First-principles data

Task: estimate the SevenNet-l3i5 (machine-learned potential) result for orthorhombic Mn5FeC2 in No. 31 (at a pressure of 4 GPa).
Answer: cell volume per atom 9 Å3/atom

Q: What does r2SCAN+rVV10 give for KPI3 in P-1?
A: The cell volume per atom is 40 Å3/atom.

Q: What does r²SCAN give for monoclinic Ti8Mo2Rh in No. 12?
A: The cell volume per atom is 16 Å3/atom.

Q: What does PET-OMat-S (machine-learned potential) give for rhombohedral Ni6MnBi in No. 166 ((2+2) SL)?
A: The cell volume per atom is 13 Å3/atom.

Task: estimate the r2SCAN+rVV10 result for AlSb.
Answer: cell volume per atom 29 Å3/atom
Experimentally, it has a volume of 28.86 Å³/atom (diffraction).

Task: estimate the HSE06 result for orthorhombic BiAlO3 in No. 62.
Answer: cell volume per atom 11 Å3/atom

Q: What does PBEsol give for monoclinic Be2Ge2P3Sb in No. 5?
A: The cell volume per atom is 19 Å3/atom.

Q: What does PET-OMat-S (machine-learned potential) give for monoclinic V4NiPd in No. 10?
A: The cell volume per atom is 13 Å3/atom.

Task: estimate the r²SCAN result for Na3LiO2 in P-1.
Answer: cell volume per atom 13 Å3/atom

Task: estimate the r2SCAN+rVV10 result for Ce5CmP6 in C2/m.
Answer: cell volume per atom 25 Å3/atom

Q: What does r²SCAN give for rhombohedral ZrGeO4 in No. 166?
A: The cell volume per atom is 10 Å3/atom.
Measurements on ZrGeO4 (I41/a) find a volume of 10.41 Å³/atom (diffraction).

Task: estimate the r²SCAN result for LaRhAsF in P4/nmm.
Answer: cell volume per atom 18 Å3/atom